When VSnS3Se in Ima2 is calculated with HSE06, the theoretical band gap is 0.0 eV.
When orthorhombic FeZrSi₂ in Pnma, No. 62 is calculated with r2SCAN, the theoretical band gap is 0.0 eV.
We ran r2SCAN on rhombohedral MnGe₃Te₄ in R-3m, No. 166 (remark: doubtful: the gap is so narrow that the bands may be crossed or inverted) and found that its theoretical band gap is 0.1 eV.
We ran r2SCAN on rhombohedral AlCo₃Y₂ in R-3m, No. 166 and found that its theoretical band gap is 0.0 eV.
When monoclinic VFe₂O₅ in C2/c, No. 15 is calculated with HSE06, the theoretical band gap is 1.3 eV.
We ran MS2 on monoclinic AuAsTe in Cm, No. 8 and found that its theoretical band gap is 0.0 eV.
When orthorhombic H₄NiO₂I₂ in Pmna, No. 53 (pressure: 2.5 GPa) is calculated with PBEsol+DMFT, the theoretical band gap is 3.4 eV.
We ran HSE06 on monoclinic Pt₆PdRh₂ in C2/m, No. 12 and found that its theoretical band gap is 0.0 eV.
When monoclinic ordered Hg₀.₅Cd₀.₅Se₀.₇₅Te₀.₂₅ in Pm, No. 6 (under biaxial strain of -0.75% in the (100) plane) is calculated with HSE06, the theoretical band gap is 0.3 eV.
When ZnAlAsTe in R3m is calculated with r2SCAN+rVV10, the theoretical band gap is 1.6 eV.
When cubic SiCl₄ in I-43m, No. 217 (pressure: 1 GPa) is calculated with QSGW, the theoretical band gap is 9.7 eV.
We ran r2SCANh on orthorhombic Ga₂Sr₂O₅ in Pbca, No. 61 and found that its theoretical band gap is 4.7 eV.
When orthorhombic Pd₂TaMg in Cmmm, No. 65 is calculated with HSE06, the theoretical band gap is 0.0 eV.
When monoclinic HfGaBiO₅ in C2/c, No. 15 is calculated with HSE06, the theoretical band gap is 3.1 eV.
We ran HSE06 on rhombohedral ordered In₀.₂₅Ga₀.₇₅N in R3m, No. 160 and found that its theoretical band gap is 1.7 eV. In experiments on In0.25Ga0.75N (alloy, wurtzite, P63mc), the band gap is 2.71 eV (film, spectroscopic ellipsometry).
When Mg16Al12F in Cm is calculated with r2SCAN, the theoretical band gap is 0.0 eV.